Calculated properties

At the HSE06 with spin–orbit coupling level, electron transport in orthorhombic SnO (tin(II) oxide) (No. 29) shows a (S²σ/τ)_max at T = 300 K subject to abs(S) ≥ 100 μV/K of 11 ×10¹⁰ W/(m K² s) and a (S²σ/τ)_max at T = 600 K subject to abs(S) ≥ 100 μV/K of 42 ×10¹⁰ W/(m K² s). At the r2SCAN with HSE06 band edges level, Al on Si's site in SiO2 (I-42d) (remark: further charges may be stable) shows a ZPL energy for electron capture by the 0 charge state of 4.73 eV, a Franck–Condon relaxation energy on electron trapping by the 0 charge state of 1.53 eV, an average phonon energy ⟨ħω⟩ for electron trapping at a defect of charge 0 of 84 meV, a lower limit of the Huang-Rhys parameter for electron capture at q = 0 of 18.1, a classical barrier for electron capture by multiphonon emission at a center of charge 0 of 1.68 eV and a PL peak position for radiative electron capture by the 0 charge state of 3.20 eV. In the lab, BaO (Fm-3m) shows a highest zone-centre phonon of 146 cm⁻¹ (infrared TO mode). At the r2SCAN level, rock-salt baria (No. 225) (remark: doubtful: two programs disagree under PBEsol; without LO-TO splitting) shows a maximum zone-center phonon frequency (no LO-TO splitting) of 105 cm^-1. At the r2SCAN with the coupling to phonons level, orthorhombic Ti2Zn3Al3 (No. 47) shows an electronic heat capacity coefficient calculated with r2SCAN, after any correction for spin-orbit interaction of 7.95 mJ/(mol K²). According to r2SCAN, monoclinic Cs2ZrMo3O12 (No. 15) has an n-type DOS effective mass of 4.1 m_0, a 300 K effective density of conduction-band states NC of 2.1e+20 per cm³, an energy of the next conduction band above the lowest one of 0.02 eV, a hole effective mass of 12 m_0, a valence band DOS mass of 13 m_0 and an effective density of states in the valence band at 300 K of 1.2e+21 per cm³. At the r2SCAN level, monoclinic GaMo3N5 (No. 8) (remark: the magnetic order is undecided) shows a total magnetic moment per atom of 0.0 μB/atom. According to r2SCAN+rVV10 with HSE06 band edges, R3m Sb2TeSe2(0001) on I4/mmm CsAuCl3(112) has a VBO (Sb2TeSe2 relative to CsAuCl3) of 0.56 eV. According to r2SCAN, rhombohedral Li4Ta3NbO12 (No. 146) has a C15 of 0.3 GPa.